| formula | symmetry | case | method | atomic volume [A^3/atom] | observed |
|---|---|---|---|---|---|
| C6NH6Br3 | P21/m, #11 | under biaxial strain of -1% in the (001) plane | MACE-MPA-0+D3(BJ) (machine-learned potential) | 14.3 | unstrained C6NH6Br3 (P21/m): volume = 14.00 Å³/atom (133 K, diffraction) |
| SrCaVF6 | P-31c, #163 | - | r²SCAN+U | 15.8 | - |
| ordered Sr0.5Ca0.5ZrO3 | P4/mmm, #123 | - | rigid-ion Morse (force field) | 14.2 | - |
| PtAu | P4/mmm, #123 | superlattice, 3/3 stacking | r²SCAN | 16.4 | - |
| Hg3MnS2F6 | P-3m1 | - | r²SCAN+U+rVV10 | 17.7 | - |
| La2PtSe | R-3m, #166 | - | SOGGA | 27.0 | - |
| NaSrRhF6 | P312, #149 | - | HSE06 | 15.3 | - |
| Li3AgCl4 | R3m, #160 | - | r²SCAN-L | 21.3 | - |